Computed values

Crystal & Symmetry & Case & Theory & Computed band gap E_g [eV] & experimental value \\
\hline
hieratite (K2SiF6) & - & at a pressure of 12 GPa & GGA-PBEsol & 8.82 & K2SiF6 (Fm-3m) at ambient pressure: optical gap 9.6 eV (powder, 7.3 K, exciton peak in synchrotron VUV luminescence excitation spectrum) \\
monoclinic ThHfTe5 & No. 11 & start: r²SCAN & GW (G0W0 from r2SCAN) & 1.15 & - \\
zincblende GaN & No. 216 & - & r2SCANh & 2.93 & band gap 3.3 eV (cubic) \\
chalcopyrite CuGaSe2 & No. 122 & - & GLLB-SC & 1.04 & band gap 1.65 eV (chalcopyrite, 298 K) \\
hexagonal MoB2 & No. 194 & - & GGA-PBE & 0.00 & MoB2 (hexagonal, P6/mmm): band gap 0 eV (metallic, no gap) \\
α-B & R-3m & -2% biaxial strain in the (0001) plane & vdW-DF2 & 1.33 & unstrained B (β-rhombohedral, R-3m): band gap 1.56 eV \\
AlBAs2 & P-4m2 & at 2 GPa & r²SCAN & 0.94 & - \\
tetragonal TaNbC2 & No. 123 & uniaxial [110] strain of +0.75% & WC+SOC & 0.00 & - \\